Computed values

r²SCAN predicts that DyZnTl (P63/mmc) has a cell volume per atom of 22.7 Å³ per atom.
r²SCAN gives monoclinic ordered Zr2In0.5Al0.5 (C2/m, #12) a shortest Zr–Al bond length of 3.00 angstrom and a shortest Zr–In bond length of 3.08 angstrom.
HSE gives trigonal Ba3Al2UO8 (P-3m1, #164) a size of the largest magnetic moment inside any uranium atomic sphere of 1.66 μ_B.
r2SCAN+rVV10 gives trigonal CsCuCdCl6 (P312, #149) a valence-band separation Ev1 − Ev2 within the VBM spin channel of 0.00 eV.
r²SCAN predicts that orthorhombic Y3Ir2Pd (Cmmm, #65) has a CIE L* of 76, a CIE 1976 a* coordinate of 6, a CIE b* of 14 and a chroma (C*ab) of 15.
HSE predicts that tetragonal Sr2CoFeO6 (I4/mmm, #139) has a size of the largest magnetic moment inside any iron atomic sphere of 3.25 μ_B, a size of the largest magnetic moment inside any cobalt atomic sphere of 2.63 μ_B and a size of the largest magnetic moment inside any oxygen atomic sphere of 0.16 μ_B.
r²SCAN gives non-crystalline Al0.52Si0.48O1.42N0.21 (remark: a learned potential made the glass) a per-atom formation energy of -2.719 eV atom⁻¹.
HSE gives a pair made of substitutional C on the O site and substitutional Si on the Al site in α-aluminum(III) oxide (remark: the host may rearrange around C_O–Si_Al(+7); C_O–Si_Al(+7) may not be converged; C_O(+6) may not be converged) a binding energy (positive = bound) for p-type limit, EF = Ev of -2.02 eV.
r2SCAN with HSE06 band edges predicts that P on N's site in Ba3Ir(CN)3 (P63/m) (in the growth that favours it most) has a defect formation energy with EF halfway between the VBM and CBM of 1.84 eV.
r²SCAN gives TiV3 (P4/nmm) a D(EF) of 1.14 per eV per atom.
r²SCAN predicts that Ba2ZnV2O8 (P21/c) has a splitting of the top two valence bands of 0.00 eV.
r²SCAN predicts that tetragonal Ta2NbRh3 (P4/mmm, #123) has an unscreened Drude plasma energy of 7.18 eV, a minimum Drude plasma frequency over polarization directions of 6.91 eV, a lowest-energy plasmon of 10.14 eV, a solar-weighted absorptance of an optically thick sample of 35 %, a VLT (10 nm film) of 13 % and a spectral width of the indefinite-permittivity range of 0.00 eV.
r2SCAN with HSE06 band edges gives substitutional vanadium on the Ge site in monoclinic Sr5Ge2N6 (C2/c, #15) (remark: further charges may be stable) an unpaired-spin count for q = +1 of 0.00 and an unpaired-spin count for q = 0 of 1.
r2SCAN+rVV10 predicts that monoclinic TlGe3Br7 (C2/m, #12) has a zz component of the Tl electric-field-gradient tensor in its principal axis system of -8.22 ×10²¹ V/m² and an electric field gradient asymmetry η at the thallium nucleus of 0.36.
r2SCAN+rVV10 gives the calcium telluride (100)/barium sulfide (100) interface a work of separation of 0.868 J/m^2, a minimum interfacial distance of 3.01 angstrom and a dipole-induced potential shift at the interface of 1.35 eV.
r²SCAN gives monoclinic sodium monosilicide (C2/c, #15) a cell volume per atom of 23.7 Å³ per atom. Measurements on NaSi (C2/c) find a volume of 24.23 Å³/atom (293 K, diffraction).
r2SCAN+rVV10 predicts that La2SeS (Pmmn) has an unscreened Drude plasma energy of 5.01 eV, a minimum Drude plasma frequency over polarization directions of 4.45 eV, a lowest-energy plasmon of 11.68 eV, a Q_LSP (−ε′/ε″) at 633 nm of 1.1, a solar-weighted absorptance of an optically thick sample of 40 % and a VLT (10 nm film) of 75 %.
r2SCAN shifted to the HSE06 gap gives monoclinic Al9Si2O16(BO3) (Cm, #8) a long-wavelength limit of the optical refractive index n∞ of 1.61, a high-frequency dielectric constant ε∞ of 2.58, a refractive index n (λ = 589 nm) of 1.62, a Δn(λ → ∞) of 0.018, a Δn at 589 nm of 0.018 and an Abbe number Vd of 83.
r2SCAN + spin-orbit coupling predicts that holes in TiS3 (Cmcm) (remark: The undoped crystal's own electrons and holes change the coefficient by 10 μV/K or more up to 10¹⁹ per cm³ at 600 K and up to 10¹⁹ at 900 K, and the second set's often at heavier doping and lower temperature too. Those values hang on the gap, and on giving electrons and holes the same relaxation time. r2SCAN usually makes a gap too narrow. HSE06 gives these bands a gap of 1.00 eV) has a highest power factor normalised by the relaxation time at 300 K of 6.9 ×10¹⁰ W/(m K² s), a highest power factor normalised by the relaxation time at 600 K of 19 ×10¹⁰ W/(m K² s) and a highest power factor normalised by the relaxation time at 900 K of 35 ×10¹⁰ W/(m K² s).
r²SCAN gives trigonal Sr3Zn2In2Ge4 (P-3m1, #164) an elastic stiffness C11 of 119 GPa, an elastic stiffness C12 of 26.3 GPa, an elastic stiffness C13 of 24.2 GPa, an elastic stiffness C33 of 73.4 GPa, an elastic stiffness C44 of 29.4 GPa and an elastic stiffness C14 of -1.5 GPa.
r2SCAN+rVV10 gives the zirconium monotelluride (11-20)/copper(111) interface a work of separation of 2.04 J/m^2, a minimum interfacial distance of 2.59 angstrom and a contact potential of -1.20 eV.
r²SCAN gives orthorhombic Ti2Rh5Au (Pbam, #55) a calculated E_gap of 0.00 eV.
HSE predicts that orthorhombic ZnSiSbAs (I212121, #24) ((1,1) superlattice) has a ρ_calc of 4.917 g/cm^3, an average nearest-neighbor distance of 2.466 angstrom, an a-axis lattice constant of 5.820 angstrom, a cell parameter along the b axis of 5.883 angstrom, a cell parameter along the c axis of 11.45 angstrom and a mean interatomic distance between arsenic and its 4 nearest neighbouring atoms of 2.455 angstrom.
r²SCAN predicts that orthorhombic elemental uranium (Cmcm, #63) has a D(EF) with spin-orbit interaction of 1.96 per eV per atom.
HSE gives PdIrO4 (I41md) a size of the largest magnetic moment inside any iridium atomic sphere of 0.40 μ_B and a size of the largest magnetic moment inside any oxygen atomic sphere of 0.11 μ_B.
r²SCAN gives Mg2ZrSnO6 (R3) (temperature: 300) a r2SCAN-BTE phonon thermal conductivity at 300 K, maximised over all directions of 9.69 W/m·K, an isotropic average of the lattice thermal conductivity tensor at 300 K without isotopic disorder (phonon Boltzmann equation, r2SCAN meta-GGA) of 9.77 W/m·K, a Γ_4ph/Γ_total of heat-carrying phonons at 300 K (r2SCAN, BTE) of 3.7 %, a phonon mean free path at 50% cumulative lattice thermal conductivity at 300 K (BTE, r2SCAN) of 69.8 nm, a phononic thermal conductivity κph parallel to the crystallographic a axis at 300 K from the BTE at the r2SCAN level of 9.56 W/m·K and a b-axis lattice thermal conductivity at 300 K from the Boltzmann transport equation with r2SCAN of 9.56 W/m·K.
r²SCAN gives Y4PtPSe2 (P2/m) a partial DOS of Y 4d states at EF per eV and Y atom of 0.96, a partial DOS of Pt 5d states at EF per eV and Pt atom of 0.16, a partial DOS of P 3p states at EF per eV and P atom of 0.10 and a partial DOS of Se 4p states at EF per eV and Se atom of 0.072.
r²SCAN predicts that tetragonal HfTaSb (I4/mmm, #139) has a ħω_p of 3.29 eV, a square root of the mean-square Fermi velocity of 4.73 ×10⁵ m/s, a ρλ of 22.7 ×10⁻¹⁶ Ω m², a minimum plasma frequency of 2.23 eV, a maximum plasma frequency of 3.70 eV and a figure of merit ρλ along the optimal transport axis of 18.2 ×10⁻¹⁶ Ω m².
AM05 predicts that monoclinic SrCaAl4O8 (Pm, #6) (remark: doubtful) has a direction-averaged hole mass mh (harmonic mean) of 1.038 m_e.
HSE predicts that the Co interstitial in monoclinic gallium sesquioxide (remark: further charges may be stable) has a zero-phonon line for hole capture in charge state +1 of 2.94 eV, a Franck–Condon shift for hole capture at charge +1 of 1.18 eV, an emission maximum assuming radiative hole capture by a center of charge +1 of 1.77 eV and a 300 K emission peak width (FWHM) for capture of a VBM hole by the +1 charge state of 0.71 eV.
MACE-MPA-0 (machine-learned potential) predicts that monoclinic Cs4IrO4 (C2/m, #12) has a lowest q = 0 optical phonon frequency ν_opt (minus sign if imaginary) of 49.83 1/cm.
r²SCAN gives tetragonal La2Cu2O2SeS (P4mm, #99) a size of the O NMR quadrupolar coupling CQ of 0.499 MHz, a highest NQR transition frequency for O of 0.149 MHz, a zz component of the Se electric-field-gradient tensor in its principal axis system of 1.93 ×10²¹ V/m², an electric field gradient asymmetry η at the selenium nucleus of 0.00, a zz component of the S electric-field-gradient tensor in its principal axis system of -2.50 ×10²¹ V/m² and an electric field gradient asymmetry η at the sulfur nucleus of 0.00.